crystal & space group & lab value & theory & remark & result \\
\hline
β-W & - & - & r2SCAN & - & specific heat (300 K) 0.131 kJ/(kg K); electronic specific heat C_el 0.2 J/(mol K) \\
Sr₁₀Si₁₀O & No. 71 & - & r2SCAN & - & convex hull distance ΔE_hull 3 meV/atom; E_coh 3.98 eV/atom; DOS(E_F) 0.28 per eV per atom; Sommerfeld parameter γ from the bare DOS at E_F 13.9 mJ/(mol K²); density 3.50 g/cm³ \\
Np₃InRb₂O₁₂ & No. 12 & - & r2SCAN & - & convex hull distance ΔE_hull 48 meV/atom; E_coh 5.47 eV/atom; DOS(E_F) 0.59 per eV per atom; Sommerfeld parameter γ from the bare DOS at E_F 25.0 mJ/(mol K²); density 6.06 g/cm³; formation energy E_f calculated with spin–orbit coupling (SOC) -2.684 eV/atom \\
Ni₇Pt₂Co₂ & No. 12 & - & PBEsol+DMFT & - & linear specific heat coefficient γ 195.5 mJ/(mol K²) \\
InSc₂ & No. 194 & - & r2SCAN & - & phonon entropy at 50 K 12.0 J/(mol K); phonon entropy at 100 K 39.0 J/(mol K); phonon entropy at 200 K 81.3 J/(mol K); phonon entropy at 298 K 109.2 J/(mol K); phonon entropy at 600 K 160.2 J/(mol K); phonon entropy at 1000 K 198.3 J/(mol K) \\
Be₄TeO₇ & No. 216 & - & r2SCAN & - & phonon entropy at 50 K 2 J/(mol K); phonon entropy at 100 K 16 J/(mol K); phonon entropy at 200 K 64 J/(mol K); phonon entropy at 298 K 119 J/(mol K); phonon entropy at 600 K 270 J/(mol K); phonon entropy at 1000 K 408 J/(mol K) \\
IrFeMg₂As₂ & No. 2 & - & r2SCAN & - & convex hull distance ΔE_hull 216 meV/atom; E_coh 3.86 eV/atom; DOS(E_F) 0.43 per eV per atom; Sommerfeld parameter γ from the bare DOS at E_F 6.12 mJ/(mol K²); density 7.38 g/cm³; formation energy E_f calculated with spin–orbit coupling (SOC) -0.361 eV/atom \\
Ta₄N₅ & No. 87 & - & r2SCAN, quasi-harmonic to first order, at constant pressure, with the electrons' part, if any & - & r2SCAN-calculated heat capacity Cp at 300 K 171.0 J/(mol K) \\
W₂MoS₄Se₂ & No. 164 & - & PBEsol+DMFT & - & linear specific heat coefficient γ 8.541 mJ/(mol K²) \\
alpha-Ni2P2O7 & P21/c & - & r2SCAN+U & - & phonon entropy at 50 K 8 J/(mol K); phonon entropy at 100 K 36 J/(mol K); phonon entropy at 200 K 107 J/(mol K); phonon entropy at 298 K 169 J/(mol K); phonon entropy at 600 K 317 J/(mol K); phonon entropy at 1000 K 443 J/(mol K) \\
monoclinic NbAlO₄ & No. 12 & heat capacity = 98.88 J/(mol K) (polycrystal, 273 K, DSC) & PBEsol & - & lowest zone-center optical phonon frequency (negative if imaginary) 120.6 cm^-1; mean coefficient of linear thermal expansion at T = 300 K 3.172 10⁻⁶/K; Grüneisen coefficient at a temperature of 300 K 0.714; C_p(300 K) 105.84 J/(mol K); entropy at 298.15 K 90.60 J/(mol K) \\
In₃Pd₁₂Ti & No. 123 & - & r2SCAN & - & convex hull distance ΔE_hull 16 meV/atom; E_coh 4.35 eV/atom; DOS(E_F) 0.60 per eV per atom; Sommerfeld parameter γ from the bare DOS at E_F 22.7 mJ/(mol K²); density 11.05 g/cm³ \\
Zn₆CaSi₂ & No. 123 & - & r2SCAN & - & convex hull distance ΔE_hull 91 meV/atom; E_coh 2.39 eV/atom; DOS(E_F) 0.24 per eV per atom; Sommerfeld parameter γ from the bare DOS at E_F 5.04 mJ/(mol K²); density 5.55 g/cm³ \\
ZnSc₄S₂ & No. 63 & - & r2SCAN & - & convex hull distance ΔE_hull 8 meV/atom; E_coh 4.69 eV/atom; DOS(E_F) 0.73 per eV per atom; Sommerfeld parameter γ from the bare DOS at E_F 11.97 mJ/(mol K²); density 3.75 g/cm³ \\
IrRhSr₆ & No. 12 & - & r2SCAN+rVV10 & - & convex hull distance ΔE_hull 59 meV/atom; E_coh 3.25 eV/atom; DOS(E_F) 0.61 per eV per atom; Sommerfeld parameter γ from the bare DOS at E_F 11.44 mJ/(mol K²); density 4.17 g/cm³; formation energy E_f calculated with spin–orbit coupling (SOC) -0.098 eV/atom \\
non-crystalline Si₀.₇₁B₀.₂₁Ca₀.₀₈O₁.₃₂N₀.₃₃ & - & - & r2SCAN+rVV10 & a learned potential made the glass & vibrational entropy at 300 K 1.61 k_B per atom; zero-point energy per atom 108 meV/atom \\
non-crystalline B₆₀C₁₇N₁₅H₈ (at.%, density 2.468 g/cm³) & - & - & r2SCAN+rVV10 & a learned potential made the glass & vibrational entropy at 300 K 0.744 k_B per atom; zero-point energy per atom 148 meV/atom \\
Sn2Te2Se & R-3m & - & r2SCAN+rVV10 & - & convex hull distance ΔE_hull 13 meV/atom; E_coh 3.22 eV/atom; DOS(E_F) 0.40 per eV per atom; Sommerfeld parameter γ from the bare DOS at E_F 4.75 mJ/(mol K²); density 6.37 g/cm³; formation energy E_f calculated with spin–orbit coupling (SOC) -0.292 eV/atom \\
KGeON & No. 29 & - & r2SCAN & - & phonon entropy at 50 K 6.0 J/(mol K); phonon entropy at 100 K 24.0 J/(mol K); phonon entropy at 200 K 59.2 J/(mol K); phonon entropy at 298 K 87.2 J/(mol K); phonon entropy at 600 K 146.8 J/(mol K); phonon entropy at 1000 K 195.2 J/(mol K) \\
YCu2Si2 & I4/mmm & - & PET-OMAD-S (machine-learned potential) & - & lowest zone-center optical phonon frequency (negative if imaginary) 109.2 cm^-1; mean coefficient of linear thermal expansion at T = 300 K 11.63 10⁻⁶/K; Grüneisen coefficient at a temperature of 300 K 1.648; C_p(300 K) 114.45 J/(mol K); entropy at 298.15 K 143.10 J/(mol K) \\
ScNi6In6 & Immm & - & r2SCAN & - & convex hull distance ΔE_hull 63 meV/atom; E_coh 3.80 eV/atom; DOS(E_F) 0.53 per eV per atom; Sommerfeld parameter γ from the bare DOS at E_F 16.4 mJ/(mol K²); density 8.67 g/cm³ \\
IrSrTeO₆ & No. 149 & - & r2SCAN & - & constant-volume heat capacity at 50 K 30.6 J/(mol K); constant-volume heat capacity at 100 K 72.0 J/(mol K); constant-volume heat capacity at 200 K 132.3 J/(mol K); constant-volume heat capacity at 298 K 168.3 J/(mol K); constant-volume heat capacity at 600 K 207.0 J/(mol K); constant-volume heat capacity at 1000 K 217.8 J/(mol K) \\
V₂MnS₆ & No. 12 & - & PBEsol+DMFT & - & linear specific heat coefficient γ 29.088 mJ/(mol K²) \\
Ba3Ta6Si4O26 & P-62m & - & r2SCAN & - & phonon entropy at 50 K 62 J/(mol K); phonon entropy at 100 K 211 J/(mol K); phonon entropy at 200 K 515 J/(mol K); phonon entropy at 298 K 768 J/(mol K); phonon entropy at 600 K 1326 J/(mol K); phonon entropy at 1000 K 1790 J/(mol K) \\